Simulation summary

Compound  Space group  Theory  Volume [Å³ per atom]  lab value
Y2Mo3O12  P-421m  DFT-r2SCAN  16.9  volume 16.54 Å³/atom (293 K, diffraction)